the iron chloride FeCl<sub>3</sub> (space group No. 190) was studied in r2SCAN+rVV10, where its average volume per atom equals 22 Å³/atom. Measurements on FeCl3 (R-3) find a volume of 23.04 Å³/atom (diffraction).
the thallium aluminum telluride Tl<sub>2</sub>Al<sub>4</sub>Te<sub>9</sub> (space group No. 12) was studied in r2SCAN+rVV10, where its D<sub>calc</sub> equals 5.82 g/cm^3, its energy above the convex hull of competing phases equals 14 meV atom⁻¹ and its cohesive energy (E<sub>coh</sub>) equals 3.27 eV/atom.